Simulation summary

Crystal  Symmetry  System  Method  Remark  Result  observed
hexagonal WAl5  P6322, #182  -  phonons alone in r²SCAN, at 300 K  -  mean free path of electrons at 300 K in r2SCAN 23.6 nm  -
tetragonal LaRuC  P4/nmm, #129  -  DFT (PBEsol)  -  density of states within about 0.2 eV of the Fermi level 0.941 states/eV per atom; shear modulus (Hill average) 34.56 GPa; Young's modulus (Hill average) 87.76 GPa; elastic constant C11 171.2 GPa; elastic constant C12 78.85 GPa; elastic constant C13 36.42 GPa  -
tetragonal TaIrCu2  P4/mmm, #123  -  PET-OMAD-S (machine-learned potential)  -  volume 13.7 Å³/atom  -
hexagonal CuB9N9I  P-6, #174  -  r²SCAN, on the structure from r²SCAN+rVV10, of the electrons alone, at long wavelengths  -  refractive index in r2SCAN 2.039; birefringence in r2SCAN 0.544  -
Fe2CoPd  R-3m  -  DFT (r2SCAN)  -  density 9.02 g/cm³; energy above competing phases 125 meV/atom; cohesive energy 4.59 eV/atom; states at Fermi level 0.89 per eV per atom  -
monoclinic Pb2HgO2Br2  C2/m, #12  -  rev-vdW-DF2  -  density 8.15 g/cm³  -
hexagonal SrNi2Ge  P63/mmc, #194  -  r²SCAN, from the optical spectrum  -  plasma energy of the free electrons 5.34 eV  -
SrRuP  P213  -  r²SCAN+rVV10  -  net magnetic moment 0.00 μB/atom  -
NaNO2  Imm2  -0.5% biaxial strain in the (010) plane  DFT (r2SCAN)  -  volume 12.7 Å³/atom  unstrained NaNO2 (Imm2): volume = 13.92 Å³/atom (diffraction)
HfSiC2  P-4m2  -  DFT (PBEsol)  without LO-TO splitting  highest zone-center phonon frequency 747 cm-1  -
trigonal ordered Cd0.5Zn0.5Te  P3m1, #156  fixed HgZnTe2 cell  DFT (LDA)  -  calculated band gap 0.72 eV  -
cubic Cs2NaBiCl6  -  -  DFT (PBE)  -  formation energy -1.66 eV/atom  -